DFT results

TaIrCu₂ [P4/mmm] | DFT (PBEsol) | lowest zone-center optical phonon frequency (negative if imaginary) 124.8 cm⁻¹ | αV/3 (300 K) 10.60 ×10⁻⁶ K⁻¹ | Grüneisen constant γ at 300 K 2.345 | constant-pressure heat capacity at 300 K 100.44 J/(mol K) | entropy at 298.15 K 149.28 J/(mol K)
alpha-aluminum hydride (AlH3), under 3 GPa | DFT (LDA) | lowest zone-center optical phonon frequency (negative if imaginary) 284.8 cm⁻¹ | αV/3 (300 K) 6.050 ×10⁻⁶ K⁻¹ | linear thermal expansivity normal to the c-axis at 300 K 6.959 ×10⁻⁶ K⁻¹ | CTE ∥ c at 300 K 4.233 ×10⁻⁶ K⁻¹ | Grüneisen constant γ at 300 K 0.462 | constant-pressure heat capacity at 300 K 38.320 J/(mol K) [measured: AlH3 (R-3c) at ambient pressure: heat capacity = 40.2 J/(mol K) (single crystal, 298 K)]
hexagonal nickel(II) telluride (NiTe) | DFT (PBEsol) | lowest zone-center optical phonon frequency (negative if imaginary) 100.8 cm⁻¹ | αV/3 (300 K) 13.96 ×10⁻⁶ K⁻¹ | linear thermal expansivity normal to the c-axis at 300 K 12.81 ×10⁻⁶ K⁻¹ | CTE ∥ c at 300 K 16.26 ×10⁻⁶ K⁻¹ | Grüneisen constant γ at 300 K 2.166 | constant-pressure heat capacity at 300 K 50.36 J/(mol K) [measured: linear thermal expansion coefficient = 15 10⁻⁶/K (300 K), heat capacity = 12.5 cal/(mol K) (298 K)]
AgAl [R-3m] | PET-OMAD-S (machine-learned potential) | lowest zone-center optical phonon frequency (negative if imaginary) 66.32 cm⁻¹ | αV/3 (300 K) 17.44 ×10⁻⁶ K⁻¹ | Grüneisen constant γ at 300 K 2.094 | constant-pressure heat capacity at 300 K 48.64 J/(mol K) | entropy at 298.15 K 69.60 J/(mol K)
InGa₃P₄ [P-4m2] | PET-OMAD-S (machine-learned potential) | lowest zone-center optical phonon frequency (negative if imaginary) 60.70 cm⁻¹ | αV/3 (300 K) 5.061 ×10⁻⁶ K⁻¹ | Grüneisen constant γ at 300 K 0.653 | constant-pressure heat capacity at 300 K 178.00 J/(mol K) | entropy at 298.15 K 229.12 J/(mol K)
Li₂AgAl [F-43m] | DFT (PBEsol) | lowest zone-center optical phonon frequency (negative if imaginary) 183.0 cm⁻¹ | αV/3 (300 K) 21.41 ×10⁻⁶ K⁻¹ | Grüneisen constant γ at 300 K 1.475 | constant-pressure heat capacity at 300 K 90.92 J/(mol K) | entropy at 298.15 K 107.72 J/(mol K)
half-Heusler MgPtSb [F-43m] | DFT (LDA) | lowest zone-center optical phonon frequency (negative if imaginary) 141.0 cm⁻¹ | αV/3 (300 K) 10.82 ×10⁻⁶ K⁻¹ | Grüneisen constant γ at 300 K 1.805 | constant-pressure heat capacity at 300 K 72.81 J/(mol K) | entropy at 298.15 K 107.43 J/(mol K)
Heusler ScNi₂Sn [Fm-3m] | DFT (PBEsol) | lowest zone-center optical phonon frequency (negative if imaginary) 105.8 cm⁻¹ | αV/3 (300 K) 13.92 ×10⁻⁶ K⁻¹ | Grüneisen constant γ at 300 K 2.213 | constant-pressure heat capacity at 300 K 99.00 J/(mol K) | entropy at 298.15 K 140.96 J/(mol K)
niccolite (nickel arsenide) (NiAs) | DFT (PBEsol) | lowest zone-center optical phonon frequency (negative if imaginary) 116.0 cm⁻¹ | αV/3 (300 K) 12.12 ×10⁻⁶ K⁻¹ | linear thermal expansivity normal to the c-axis at 300 K 10.77 ×10⁻⁶ K⁻¹ | CTE ∥ c at 300 K 14.83 ×10⁻⁶ K⁻¹ | Grüneisen constant γ at 300 K 1.970 | constant-pressure heat capacity at 300 K 48.74 J/(mol K)
FeSi-type cobalt monosilicide (CoSi), under 1.5 GPa | PET-OMAD-S (machine-learned potential) | lowest zone-center optical phonon frequency (negative if imaginary) 190.3 cm⁻¹ | αV/3 (300 K) 8.535 ×10⁻⁶ K⁻¹ | Grüneisen constant γ at 300 K 1.782 | constant-pressure heat capacity at 300 K 42.82 J/(mol K) | entropy at 298.15 K 40.70 J/(mol K) [measured: CoSi (P213) at ambient pressure: linear thermal expansion coefficient = 11.1 10⁻⁶/K (293 to 1073 K), heat capacity = 10.6 cal/(mol K) (293 K), standard entropy = 42.7 J/(mol K) (298 K)]
InGaN₂ [R3m] | PET-OMAD-S (machine-learned potential) | lowest zone-center optical phonon frequency (negative if imaginary) 101.3 cm⁻¹ | αV/3 (300 K) 4.567 ×10⁻⁶ K⁻¹ | linear thermal expansivity normal to the c-axis at 300 K 4.969 ×10⁻⁶ K⁻¹ | CTE ∥ c at 300 K 3.764 ×10⁻⁶ K⁻¹ | Grüneisen constant γ at 300 K 0.866 | constant-pressure heat capacity at 300 K 76.00 J/(mol K)
pyrite-type ruthenium disulfide (RuS2) [Pa-3] | PET-OMAD-S (machine-learned potential) | lowest zone-center optical phonon frequency (negative if imaginary) 172.6 cm⁻¹ | αV/3 (300 K) 6.704 ×10⁻⁶ K⁻¹ | Grüneisen constant γ at 300 K 1.468 | constant-pressure heat capacity at 300 K 63.18 J/(mol K) | entropy at 298.15 K 58.02 J/(mol K) [measured: heat capacity = 60.81 J/(mol K) (powder, 298.15 K, adiabatic calorimetry), standard entropy = 56.04 J/(mol K) (powder, 298.15 K, adiabatic calorimetry)]
tetragonal palladium oxide (PdO) [P4₂/mmc] | DFT (PBEsol) | lowest zone-center optical phonon frequency (negative if imaginary) 157.9 cm⁻¹ | linear thermal expansivity normal to the c-axis at 300 K 4.969 ×10⁻⁶ K⁻¹ | Grüneisen constant γ at 300 K 1.089 | constant-pressure heat capacity at 300 K 38.48 J/(mol K) | entropy at 298.15 K 40.54 J/(mol K) [measured: linear thermal expansion coefficient = 7.7 10⁻⁶/K (tetragonal, along c, 293 to 1023 K), heat capacity = 31.4 J/(mol K) (298 K), standard entropy = 39.58 J/(mol K) (298.15 K, adiabatic calorimetry)]
zinc sulfate (ZnSO4) [I-4] | DFT (PBEsol) | lowest zone-center optical phonon frequency (negative if imaginary) 99.95 cm⁻¹ | αV/3 (300 K) 7.361 ×10⁻⁶ K⁻¹ | Grüneisen constant γ at 300 K 0.209 | constant-pressure heat capacity at 300 K 99.24 J/(mol K) | entropy at 298.15 K 122.34 J/(mol K) [measured: ZnSO4 (zinkosite, Pnma): standard entropy = 110.46 J/(mol K) (298.15 K); ZnSO4 (α, Pnma): heat capacity = 99.1 J/(mol K) (298.15 K)]
YNi₂Si₂ [I4/mmm] | DFT (PBEsol) | lowest zone-center optical phonon frequency (negative if imaginary) 139.8 cm⁻¹ | αV/3 (300 K) 9.644 ×10⁻⁶ K⁻¹ | Grüneisen constant γ at 300 K 1.669 | constant-pressure heat capacity at 300 K 114.40 J/(mol K) | entropy at 298.15 K 133.00 J/(mol K)
Al₄P₃As [P-4m2] | DFT (PBEsol) | lowest zone-center optical phonon frequency (negative if imaginary) 92.48 cm⁻¹ | average ε∞ 8.616 | αV/3 (300 K) 3.213 ×10⁻⁶ K⁻¹ | Grüneisen constant γ at 300 K 0.483 | constant-pressure heat capacity at 300 K 168.40 J/(mol K) | entropy at 298.15 K 182.64 J/(mol K)
SrMg₂Sb₂ [P-3m1] | DFT (PBEsol) | lowest zone-center optical phonon frequency (negative if imaginary) 74.69 cm⁻¹ | αV/3 (300 K) 13.80 ×10⁻⁶ K⁻¹ | linear thermal expansivity normal to the c-axis at 300 K 11.94 ×10⁻⁶ K⁻¹ | CTE ∥ c at 300 K 17.51 ×10⁻⁶ K⁻¹ | Grüneisen constant γ at 300 K 1.265 | constant-pressure heat capacity at 300 K 120.75 J/(mol K)
pyrite-type osmium diselenide (OsSe2) | PET-OMAD-S (machine-learned potential) | lowest zone-center optical phonon frequency (negative if imaginary) 111.6 cm⁻¹ | αV/3 (300 K) 7.864 ×10⁻⁶ K⁻¹ | Grüneisen constant γ at 300 K 1.704 | constant-pressure heat capacity at 300 K 70.32 J/(mol K) | entropy at 298.15 K 88.17 J/(mol K)
CaF2 [Fm-3m], at 16 GPa | PET-OMAD-S (machine-learned potential) | lowest zone-center optical phonon frequency (negative if imaginary) 347.2 cm⁻¹ | αV/3 (300 K) 8.949 ×10⁻⁶ K⁻¹ | Grüneisen constant γ at 300 K 1.446 | constant-pressure heat capacity at 300 K 62.07 J/(mol K) | entropy at 298.15 K 55.71 J/(mol K) [measured: CaF2 (Fm-3m) at ambient pressure: Grüneisen parameter = 1.83, heat capacity = 67.03 J/(mol K), standard entropy = 68.87 J/(mol K); CaF2 (fluorite, Fm-3m) at ambient pressure: linear thermal expansion coefficient = 19 10⁻⁶/K (273 to 373 K)]
CdZn₂SSe₂ [I-4m2] | DFT (PBEsol) | lowest zone-center optical phonon frequency (negative if imaginary) 49.54 cm⁻¹ | αV/3 (300 K) 6.068 ×10⁻⁶ K⁻¹ | Grüneisen constant γ at 300 K 0.692 | constant-pressure heat capacity at 300 K 141.42 J/(mol K) | entropy at 298.15 K 218.52 J/(mol K)
Al₂NP [R3m] | DFT (PBEsol) | lowest zone-center optical phonon frequency (negative if imaginary) 148.3 cm⁻¹ | constant-pressure heat capacity at 300 K 76.16 J/(mol K) | entropy at 298.15 K 67.24 J/(mol K)
Li2MgPb [Fm-3m] | DFT (PBEsol) | lowest zone-center optical phonon frequency (negative if imaginary) 131.7 cm⁻¹ | αV/3 (300 K) 32.82 ×10⁻⁶ K⁻¹ | Grüneisen constant γ at 300 K 1.611 | constant-pressure heat capacity at 300 K 95.24 J/(mol K) | entropy at 298.15 K 131.44 J/(mol K)
In₄P₃As [P-4m2] | DFT (PBEsol) | lowest zone-center optical phonon frequency (negative if imaginary) 51.62 cm⁻¹ | αV/3 (300 K) 4.663 ×10⁻⁶ K⁻¹ | Grüneisen constant γ at 300 K 0.610 | constant-pressure heat capacity at 300 K 183.84 J/(mol K) | entropy at 298.15 K 271.84 J/(mol K)
InGaPAs [R3m] | DFT (PBEsol) | lowest zone-center optical phonon frequency (negative if imaginary) 54.36 cm⁻¹ | αV/3 (300 K) 5.684 ×10⁻⁶ K⁻¹ | linear thermal expansivity normal to the c-axis at 300 K 5.794 ×10⁻⁶ K⁻¹ | CTE ∥ c at 300 K 5.464 ×10⁻⁶ K⁻¹ | Grüneisen constant γ at 300 K 0.726 | constant-pressure heat capacity at 300 K 91.96 J/(mol K)
reidite (zirconium silicate) (ZrSiO4) [I4₁/a] | PET-OMAD-S (machine-learned potential) | lowest zone-center optical phonon frequency (negative if imaginary) 192.9 cm⁻¹ | αV/3 (300 K) 4.655 ×10⁻⁶ K⁻¹ | Grüneisen constant γ at 300 K 1.139 | constant-pressure heat capacity at 300 K 100.98 J/(mol K) | entropy at 298.15 K 80.46 J/(mol K) [measured: ZrSiO4 (phase not stated): Grüneisen parameter = 1.08 (298 K); ZrSiO4 (zircon, I41/amd): linear thermal expansion coefficient = 4.5 10⁻⁶/K (293 to 1273 K), heat capacity = 101 J/(mol K) (293 to 323 K), standard entropy = 84 J/(mol K) (298 K)]
WAl₅ [P6₃22] | PET-OMAD-S (machine-learned potential) | lowest zone-center optical phonon frequency (negative if imaginary) 114.2 cm⁻¹ | αV/3 (300 K) 11.18 ×10⁻⁶ K⁻¹ | linear thermal expansivity normal to the c-axis at 300 K 12.82 ×10⁻⁶ K⁻¹ | CTE ∥ c at 300 K 7.874 ×10⁻⁶ K⁻¹ | Grüneisen constant γ at 300 K 1.944 | constant-pressure heat capacity at 300 K 134.82 J/(mol K)
CdSnF₆ [R-3] | DFT (PBEsol) | lowest zone-center optical phonon frequency (negative if imaginary) 97.48 cm⁻¹ | αV/3 (300 K) 29.58 ×10⁻⁶ K⁻¹ | Grüneisen constant γ at 300 K 0.440 | constant-pressure heat capacity at 300 K 172.72 J/(mol K) | entropy at 298.15 K 228.08 J/(mol K)
hexagonal yttrium oxysulfide (Y2O2S) [P-3m1] | DFT (PBEsol) | lowest zone-center optical phonon frequency (negative if imaginary) 140.7 cm⁻¹ | αV/3 (300 K) 8.391 ×10⁻⁶ K⁻¹ | linear thermal expansivity normal to the c-axis at 300 K 7.772 ×10⁻⁶ K⁻¹ | CTE ∥ c at 300 K 9.628 ×10⁻⁶ K⁻¹ | Grüneisen constant γ at 300 K 1.476 | constant-pressure heat capacity at 300 K 105.90 J/(mol K)
scheelite strontium tungstate (SrWO4) | PET-OMAD-S (machine-learned potential) | lowest zone-center optical phonon frequency (negative if imaginary) 64.88 cm⁻¹ | αV/3 (300 K) 11.64 ×10⁻⁶ K⁻¹ | Grüneisen constant γ at 300 K 1.083 | constant-pressure heat capacity at 300 K 117.06 J/(mol K) | entropy at 298.15 K 144.00 J/(mol K) [measured: linear thermal expansion coefficient = 13.21 10⁻⁶/K (along c, 303 K, quoted from Deshpande and Suryanarayana), heat capacity = 125.5 J/(mol K) (298 K), standard entropy = 138 J/(mol K) (tetragonal, 298 K)]
CuAu-ordered Ga₂PAs | DFT (PBEsol) | lowest zone-center optical phonon frequency (negative if imaginary) 83.79 cm⁻¹ | αV/3 (300 K) 5.582 ×10⁻⁶ K⁻¹ | linear thermal expansivity normal to the c-axis at 300 K 5.658 ×10⁻⁶ K⁻¹ | CTE ∥ c at 300 K 5.430 ×10⁻⁶ K⁻¹ | Grüneisen constant γ at 300 K 0.728 | constant-pressure heat capacity at 300 K 90.64 J/(mol K) [measured: GaP0.5As0.5 (alloy, F-43m): linear thermal expansion coefficient = 5.91 10⁻⁶/K (lattice constant measurements)]
L12 YPt3 [Pm-3m] | DFT (PBEsol) | lowest zone-center optical phonon frequency (negative if imaginary) 124.0 cm⁻¹ | αV/3 (300 K) 9.660 ×10⁻⁶ K⁻¹ | Grüneisen constant γ at 300 K 2.342 | constant-pressure heat capacity at 300 K 100.12 J/(mol K) | entropy at 298.15 K 155.84 J/(mol K)
CdMgSe2 [P3m1] | PET-OMAD-S (machine-learned potential) | lowest zone-center optical phonon frequency (negative if imaginary) 36.27 cm⁻¹ | αV/3 (300 K) 3.289 ×10⁻⁶ K⁻¹ | linear thermal expansivity normal to the c-axis at 300 K 5.280 ×10⁻⁶ K⁻¹ | CTE ∥ c at 300 K -0.692 ×10⁻⁶ K⁻¹ | Grüneisen constant γ at 300 K 0.326 | constant-pressure heat capacity at 300 K 94.48 J/(mol K)